First-principles data

According to r2SCAN meta-GGA, 4H-SiC (P63mc) has a mean atoms-in-molecules (AIM) charge on Si of 2.88 e and a mean atoms-in-molecules (AIM) charge on C of -2.88 e. According to r2SCAN meta-GGA, orthorhombic AgCu$_3$La$_2$ (No. 69) has a La 5d partial density of states at the Fermi level per eV per La atom of 0.98, a La 4f partial density of states at the Fermi level per eV per La atom of 0.12, a Cu 3d partial density of states at the Fermi level per eV per Cu atom of 0.063 and an Ag 4d partial density of states at the Fermi level per eV per Ag atom of 0.037. According to r2SCAN+rVV10, cubic Ir(111)/trigonal HfS$_2$(0001) (remark: this method failed a lab check: work of separation) has a work of separation of 1.11 J m⁻². According to r2SCAN+rVV10, AcMgGeCl (R-3m) has a formation energy relative to the convex hull of 8 meV per atom, an atomization energy per atom of 4.18 eV per atom, a crystal density of 5.40 g/cc and a heat of formation with spin-orbit effects included of -1.417 eV per atom. At the r2SCAN meta-GGA level, BaSrCu<sub>2</sub>P<sub>2</sub> (P-3m1) shows an intensity reflection coefficient at 450 nm of 41 %, an intensity reflection coefficient at 550 nm of 41 %, an intensity reflection coefficient at 633 nm of 37 % and an intensity reflection coefficient at 650 nm of 37 %. At the r2SCAN meta-GGA level, orthorhombic Rh$_3$Fe$_2$V (No. 65) shows a magnetic polarization J of 0.96 T and a DOS spin polarization at E$_F$ of -43 %. At the r2SCAN shifted to the HSE06 gap+SOC level, monoclinic PbSeO$_3$ (No. 14) shows a long-wavelength refractive index of 2.11, a high-frequency dielectric constant ε$_∞$ of 4.44, a refractive index n (λ = 589 nm) of 2.17, a Δn (long-wavelength limit) of 0.065, a birefringence (λ = 589 nm) of 0.065 and an Abbe number of 23. Measurements on PbSeO3 (P21/m) find a refractive index of 2.12 (mineral optics). According to r2SCAN meta-GGA, cubic EuNaB$_{12}$ (No. 225) has an EFG asymmetry parameter η at the B site of 0.17, a magnitude of C$_Q$(B) of 1.42 MHz and a highest-frequency B NQR line of 0.711 MHz. According to r2SCAN meta-GGA, monoclinic Ga$_4$Au$_2$La$_3$ (No. 12) has a ΔE$_f$ of -0.84 eV per atom. At the r2SCAN meta-GGA level, tetragonal CuPd$_2$Nb (No. 139) shows a real permittivity ε′ at 633 nm of 10 and an optical dielectric constant (imaginary part, 633 nm) of 27. At the r2SCAN+rVV10 level, the 119Sn Mössbauer resonance in tetragonal SnCu$_2$AgTe$_4$ (No. 121) shows a Sn isomer shift δ (vs. CaSnO$_3$ or SnO$_2$) of 2.08 mm/s, a tin quadrupole splitting Δ of 0.13 mm/s, a zz component of the Sn electric-field-gradient tensor in its principal axis system of -1.59 ×10²¹ V/m² and an EFG asymmetry parameter η at the Sn site of 0.00. According to PBEsol+DMFT, tetragonal TaFeSr$_2$O$_6$ (No. 123) (+3% equibiaxial strain in (001)) has a long-time d-shell moment in the paramagnet (maximum over sites) of 4.652 Bohr magnetons and a maximum instantaneous local moment of a d shell of 4.684 Bohr magnetons. At the r2SCAN meta-GGA level, K4AmF10 (C2/m) shows a F–F nearest-neighbor distance of 2.00 angstrom, a shortest Am–F distance of 2.17 angstrom and a shortest K–F distance of 2.59 angstrom. At the r2SCAN meta-GGA level, MnRhP (Pnma) shows a calculated VBM–CBM gap of 0.00 eV. According to r2SCAN with HSE06 band edges, a Sb antisite on the Sc site (Sb$_\text{Sc}$) in monoclinic ScSr$_2$SbO$_6$ (No. 14) (remark: further charges may be stable) has a ZPL energy for hole capture by the 0 charge state of 3.23 eV, a Franck–Condon relaxation energy on hole trapping by the 0 charge state of 0.97 eV, a mean energy of the phonons coupled to hole capture by a centre of charge 0 of 76 meV, a lower limit on the Huang–Rhys factor for hole capture by a center of charge 0 of 12.8, a crossing-point barrier for nonradiative multiphonon hole capture by the center in charge state 0 of 1.32 eV and a peak emission energy E$_{em}$ for hole capture at charge 0 (if radiative) of 2.26 eV. According to r2SCAN meta-GGA, orthorhombic Ga$_4$PtIrSc$_2$ (No. 38) has a DOS at E$_F$ with SOC of 0.49 per eV per atom.